First-principles data

Sc4TiAs5 (I4/m, No. 87)
functional: GGA-PBEsol
single-crystal elastic constant C33: 231.1 GPa
single-crystal elastic constant C44: 43.37 GPa
Poisson's ratio from the Hill-averaged bulk and shear moduli: 0.245
longitudinal wave speed c_L in a polycrystal: 5.872 km/s
transverse elastic wave velocity in the polycrystal: 3.410 km/s
Debye characteristic temperature from elastic data: 421.6 K

Na2PdCl6 (R-3)
functional: r²SCAN+D3(BJ)
single-crystal elastic constant C33: 25.48 GPa
single-crystal elastic constant C44: 11.04 GPa
Poisson's ratio from the Hill-averaged bulk and shear moduli: 0.282

YAB (YAl3(BO3)4) (R32)
functional: PBE0
single-crystal elastic constant C33: 273 GPa
single-crystal elastic constant C44: 74.5 GPa
single-crystal elastic constant C66: 102 GPa
expt.: C33 = 270.9 GPa (295 K, ultrasonic pulse-echo), C44 = 74.9 GPa (295 K, ultrasonic pulse-echo)

Ir3S8 (R-3, No. 148)
functional: r²SCAN
single-crystal elastic constant C33: 203.8 GPa
single-crystal elastic constant C44: 101.3 GPa
Poisson's ratio from the Hill-averaged bulk and shear moduli: 0.215
longitudinal wave speed c_L in a polycrystal: 5.668 km/s
transverse elastic wave velocity in the polycrystal: 3.415 km/s
Debye characteristic temperature from elastic data: 439.5 K

rock-salt CsH (Fm-3m)
functional: LAK
single-crystal elastic constant C33: 28.2 GPa
single-crystal elastic constant C44: 4.6 GPa
single-crystal elastic constant C66: 4.6 GPa

Pd5Sn2 (P4/mmm, No. 123)
functional: GGA-PBEsol
single-crystal elastic constant C33: 201.9 GPa
single-crystal elastic constant C44: 82.84 GPa
Poisson's ratio from the Hill-averaged bulk and shear moduli: 0.339
longitudinal wave speed c_L in a polycrystal: 4.667 km/s
transverse elastic wave velocity in the polycrystal: 2.304 km/s
Debye characteristic temperature from elastic data: 299.7 K

monoclinic ZnWO4
functional: vdW-DF3-opt2
single-crystal elastic constant C33: 282 GPa
single-crystal elastic constant C44: 67.0 GPa
single-crystal elastic constant C66: 27.4 GPa

siderite (FeCO3)
functional: revTPSS
single-crystal elastic constant C33: 136 GPa
single-crystal elastic constant C44: 42.1 GPa
single-crystal elastic constant C66: 55.2 GPa
expt.: C33 = 125 GPa (by Brillouin spectroscopy), C44 = 41 GPa (by Brillouin spectroscopy), C66 = 59 GPa (give or take 3, by Brillouin spectroscopy)

CsCl-type TmZn
functional: vdW-DF2
single-crystal elastic constant C33: 82.2 GPa
single-crystal elastic constant C44: 35.2 GPa
single-crystal elastic constant C66: 35.2 GPa
expt.: C44 = 52.2 GPa (300 K)

K2CdCl2Br2 (I4/mmm, No. 139)
functional: WC
single-crystal elastic constant C33: 34.15 GPa
single-crystal elastic constant C44: 3.93 GPa
Poisson's ratio from the Hill-averaged bulk and shear moduli: 0.328
longitudinal wave speed c_L in a polycrystal: 3.069 km/s
transverse elastic wave velocity in the polycrystal: 1.554 km/s
Debye characteristic temperature from elastic data: 163.9 K

AgAlO2 (R-3m, No. 166), constrained to the AgGaO2 lattice
functional: r²SCAN
single-crystal elastic constant C33: 373.4 GPa
single-crystal elastic constant C44: 27.09 GPa
Poisson's ratio from the Hill-averaged bulk and shear moduli: 0.281
longitudinal wave speed c_L in a polycrystal: 5.852 km/s
transverse elastic wave velocity in the polycrystal: 3.227 km/s
Debye characteristic temperature from elastic data: 467.3 K

La2Rh4CuBi3 (P-4m2, No. 115)
functional: GGA-PBEsol
single-crystal elastic constant C33: 144.7 GPa
single-crystal elastic constant C44: 24.94 GPa
Poisson's ratio from the Hill-averaged bulk and shear moduli: 0.410
longitudinal wave speed c_L in a polycrystal: 3.680 km/s
transverse elastic wave velocity in the polycrystal: 1.436 km/s
Debye characteristic temperature from elastic data: 174.6 K